{"compound": "Zn2O3H3Cl", "space_group": "No. 62", "method": "a hybrid's calculation of manganese's light (HSE06 ΔSCF on r²SCAN+U's structure, scaled to measurement)", "remark": "relaxed in a mixed state, so perhaps too high", "Mn²⁺ emission energy [eV]": 1.35}
{"compound": "FeBa2TeO6", "space_group": "No. 139", "method": "r²SCAN+U", "energy separation to the next valence band of the same spin [eV]": 1.34}
{"compound": "Zn8Ni4La", "space_group": "No. 139", "method": "r²SCAN", "shear modulus G [GPa]": 37, "Young modulus [GPa]": 99}
{"compound": "amorphous Ge36Si14Se50", "method": "r²SCAN+rVV10", "remark": "a learned potential made the glass; this method failed its lab check; its conductivities tend to be low", "AF thermal conductivity at 600 K [W/(m K)]": 0.189}
{"compound": "TiPbAs2O8", "space_group": "No. 12", "system": "+4.5% (010) biaxial strain", "method": "GGA-PBEsol", "calculated minimum direct band gap [eV]": 2.395}
{"compound": "AgIO2F2", "space_group": "No. 63", "method": "r²SCAN+rVV10", "principal EFG component V_zz at the O site [×10²¹ V/m²]": 15.8, "EFG asymmetry parameter η at the O site": 0.16, "O NQCC (absolute value) [MHz]": 9.79, "highest ν_NQR(O) [MHz]": 2.92, "principal EFG component V_zz at the F site [×10²¹ V/m²]": 14.1, "EFG asymmetry parameter η at the F site": 0.20}
{"compound": "Mg2ZnTe3", "space_group": "Cmc21", "method": "HSE", "calculated bandgap [eV]": 3.03}
{"compound": "Cu2Zr2GeSiP2", "space_group": "No. 115", "method": "r²SCAN", "formation energy per atom [eV atom⁻¹]": -0.77}
{"compound": "Ni2B on CdZnTe2(001)", "method": "r²SCAN with HSE06 band edges", "remark": "this method failed its lab check", "n-type barrier height [eV]": 0.93, "p-type barrier height [eV]": 0.55}
{"compound": "AlZn3Ca3", "space_group": "No. 63", "method": "r²SCAN", "ħω_p [eV]": 3.5, "RMS Fermi speed [×10⁶ m/s]": 0.45, "Allen–Dynes logarithmically averaged phonon energy [meV]": 15, "ħω̄_2 [meV]": 17, "EPC constant λ × second moment of the phonon energy ⟨ω²⟩ [meV²]": 100, "λ-weighted median phonon energy [meV]": 15}
{"compound": "Al2Ca3As4", "space_group": "No. 15", "method": "HSE06 with spin–orbit coupling", "conductivity-to-relaxation-time ratio (undoped, most conductive direction, 900 K) [×10¹⁸ per Ω m s]": 0.00026, "σ_2/τ (undoped, 900 K) [×10¹⁸ per Ω m s]": 0.00011, "electrical conductivity divided by relaxation time (undoped, third-best conducting axis, 900 K) [×10¹⁸ per Ω m s]": 9.3e-05}
{"compound": "B3PAsSb", "space_group": "P3m1", "system": "-2.25% biaxial strain in the (0001) plane, other dimensions held", "method": "PET-MAD-S 1.6 (machine-learned potential)", "min. optical phonon freq. at Γ (imag. as negative) [cm⁻¹]": 100.8}
{"compound": "Co(SO4)F", "space_group": "P-1", "method": "r²SCAN+U", "phonon free energy at 50 K [meV/atom]": 87, "phonon free energy at 100 K [meV/atom]": 85, "phonon free energy at 200 K [meV/atom]": 77, "phonon free energy at 298 K [meV/atom]": 62, "phonon free energy at 600 K [meV/atom]": -15, "phonon free energy at 1000 K [meV/atom]": -170}
{"compound": "Ru3Ta5", "space_group": "No. 65", "method": "r²SCAN", "CIELAB lightness L*": 83, "a* value": 0.00, "CIE 1976 b* coordinate": 2, "chroma (C*_ab)": 2}
{"compound": "Zr5SiSb3", "space_group": "No. 193", "method": "Ziman's formula (on r²SCAN's electron-phonon coupling, with PBEsol's spin-orbit correction)", "phonon-limited temperature coefficient of resistivity α (300 K) [% per K]": 0.367}
{"compound": "Sr10N5BrCl4", "space_group": "No. 166", "method": "r²SCAN", "electron effective mass for density of states calculations [m_0]": 1.3, "effective density of states at the conduction band edge at 300 K [cm⁻³]": 3.8e+19, "CB1–CB2 separation [eV]": 0.02, "hole effective mass [m_0]": 14, "hole DOS mass m_dh [m_0]": 24, "valence-band effective DOS at 300 K [cm⁻³]": 2.9e+21}